Computed values

rhombohedral Lu2YAlO6 in R-3 (lattice parameters set to La2YAlO6 values) was studied in PBEsol, where its lowest Γ-point phonon frequency excluding acoustic modes (imaginary reported as negative) equals 121.9 1/cm.
orthorhombic MnCrO4 in Cmcm was studied in r2SCAN+U, where its Mn 3d orbital occupancy per atom equals 5.1, its normalized first moment of the occupied Mn 3d projected density of states about the VBM equals -3.02 eV, its Cr 3d orbital occupancy per atom equals 3.9, its normalized first moment of the occupied Cr 3d projected density of states about the VBM equals -5.31 eV, its O 2p orbital occupancy per atom equals 4.8 and its normalized first moment of the occupied O 2p projected density of states about the VBM equals -4.11 eV.
An interstitial H atom in monoclinic CaCdSn2Se4 in P2/m (in the growth regime where the defect forms most readily) was studied in r2SCAN+rVV10 with HSE06 band edges, where its formation energy (charge +1, Fermi level at VBM) equals 1.57 eV and its formation energy (charge -1, Fermi level at VBM) equals 1.91 eV.
CsCl-type CsAu was studied in BEEF-vdW, where its cell parameter a equals 4.492 Å. When it is measured, a = 4.263 Å (X-ray diffraction).
Within r2SCAN+rVV10 shifted to the HSE06 gap, triclinic CsNpSn2Br8 in P-1 is found to have a static index of refraction (electronic only) of 1.98, an electronic dielectric constant of 3.90, a real part of the complex refractive index at 589 nm of 2.05, a long-wavelength birefringence of 0.114, a Δn at 589 nm of 0.142 and an Abbe number V_d of 16.
trigonal RbPbLaBr6 in P-31c was studied in r2SCAN+rVV10, where its main component V_zz of the EFG tensor at La equals 0.66 ×10²¹ V/m², its asymmetry parameter η of the La EFG tensor equals 0.00, its absolute value of the nuclear quadrupole coupling constant of lanthanum equals 3.28 MHz, its max. NQR freq. (La) equals 0.703 MHz, its main component V_zz of the EFG tensor at Br equals -8.74 ×10²¹ V/m² and its asymmetry parameter η of the Br EFG tensor equals 0.88.
Ca2PN3 in Cmce was studied in r2SCAN, where its main component V_zz of the EFG tensor at P equals -5.08 ×10²¹ V/m² and its asymmetry parameter η of the P EFG tensor equals 0.59.
Within r2SCAN, tetragonal YPd2Al9 in I4_1/amd is found to have an absorptive part of the interband relative permittivity at 3 eV of 16 and an absorptive part of the interband relative permittivity at 5 eV of 6.2.
monoclinic Na3Ac2USe6 in C2/m was studied in r2SCAN+rVV10, where its valence-band effective DOS at 300 K equals 1.1e+20 cm^-3, its valence-band separation E_v1 − E_v2 within the VBM spin channel equals 0.12 eV and its splitting between the highest spin-up and highest spin-down valence states equals 2.23 eV.
Within r2SCAN+rVV10, Cs2GeBr2Cl4 in I4/mmm is found to have an energy separation between the two highest valence bands of 0.00 eV.
Within r2SCAN with HSE06 band edges, a Cu-on-Ge antisite in rhombohedral CuGePS in R3m (in the growth regime where the defect forms most readily) (remark: further charges may be stable) is found to have a formation energy (charge 0, Fermi level at VBM) of 1.59 eV, a formation energy (charge -1, Fermi level at VBM) of 1.64 eV, a formation energy (charge -2, Fermi level at VBM) of 1.86 eV and a formation energy (charge -3, Fermi level at VBM) of 2.46 eV.
orthorhombic GaNb5O12 in Cmmm was studied in r2SCAN, where its mass density equals 5.82 g/cm³, its energy relative to competing phases equals 35 meV/atom, its crystal binding energy relative to isolated atoms equals 6.52 eV atom⁻¹ and its total density of states (TDOS) at E_F equals 0.15 per eV per atom.
orthorhombic LaZn3Al in Cmme was studied in r2SCAN, where its absorptive part of the interband relative permittivity at 3 eV equals 13 and its absorptive part of the interband relative permittivity at 5 eV equals 9.2.
Within r2SCAN, hexagonal Zr6RhSe2 in P-62m is found to have a K_0 of 128 GPa.
Within r2SCAN+SOC, trigonal Si11C in P3m1 is found to have a N(E) within ~0.4 eV of E_F of 0.059 states/eV per atom.
Within r2SCAN, ScRhCuGa in F-43m is found to have a Rh–Ga nearest-neighbor distance of 2.68 Å, a Sc–Cu nearest-neighbor distance of 2.68 Å and a Sc–Rh nearest-neighbor distance of 2.68 Å.